Formula	Symmetry	System	Functional	Result	lab value
open-framework Si (Si24)	Cmcm	+1% biaxial strain in the (010) plane, other dimensions held	SevenNet-0 (machine-learned potential)	lowest zone-centre optic mode frequency (negative when imaginary) 55.09 1/cm	-
MgLaNi2Bi2	No. 164	-	GGA-PBEsol	lowest zone-centre optic mode frequency (negative when imaginary) 57.56 1/cm	-
HfTiMoPt	P4mm	-	GGA-PBEsol	lowest zone-centre optic mode frequency (negative when imaginary) 105.2 1/cm	-
B19 TiPt	No. 51	+4.5% [001] uniaxial strain, lateral dimensions fixed	HSE06 hybrid DFT	lowest zone-centre optic mode frequency (negative when imaginary) 64.33 1/cm	-
Ga6P2As3Sb	No. 115	in the In6P2As3Sb lattice	r2SCAN meta-GGA	lowest zone-centre optic mode frequency (negative when imaginary) 45.62 1/cm	-
Ga2AsSb	No. 115	+1.5% (001) biaxial strain	r2SCAN meta-GGA	lowest zone-centre optic mode frequency (negative when imaginary) 59.20 1/cm; average lattice thermal conductivity at 300 K 20.13 W m-1 K-1; in-plane (⊥ c) lattice thermal conductivity at 300 K 21.53 W m-1 K-1; c-axis component of the lattice thermal conductivity tensor at 300 K 17.34 W m-1 K-1; isotropic average of the lattice thermal conductivity tensor at 300 K in the absence of isotopic disorder 20.54 W m-1 K-1	-
RbNa2P	No. 59	-	PET-OMAD-S (machine-learned potential)	lowest zone-centre optic mode frequency (negative when imaginary) 46.23 1/cm	-
CsNaPdH2	I4mm	-0.75% biaxial strain in the (001) plane	GGA-PBEsol	lowest zone-centre optic mode frequency (negative when imaginary) 17.21 1/cm	-
Bi12SnO20	No. 197	uniaxial strain ε = -1.2% along [111]	GGA-PBEsol	lowest zone-centre optic mode frequency (negative when imaginary) 47.02 1/cm	-
MgZn2Se3	No. 44	-	r2SCAN meta-GGA	lowest zone-centre optic mode frequency (negative when imaginary) 69.16 1/cm; average lattice thermal conductivity at 300 K 13.73 W m-1 K-1; isotropic average of the lattice thermal conductivity tensor at 300 K in the absence of isotopic disorder 14.38 W m-1 K-1	MgZn2Se3 (alloy, P63mc): thermal conductivity 2.287 W/(m K) (295 K, photopyroelectric calorimetry)
chalcopyrite-type CuPN2	-	-	GGA-PBEsol	lowest zone-centre optic mode frequency (negative when imaginary) 120.8 1/cm; average lattice thermal conductivity at 300 K 14.00 W m-1 K-1; c-axis component of the lattice thermal conductivity tensor at 300 K 17.23 W m-1 K-1; isotropic average of the lattice thermal conductivity tensor at 300 K in the absence of isotopic disorder 14.06 W m-1 K-1	-
BaSrMo2O8	Pm	+1.6% biaxial strain in the (100) plane	r2SCAN meta-GGA	lowest zone-centre optic mode frequency (negative when imaginary) 42.34 1/cm	-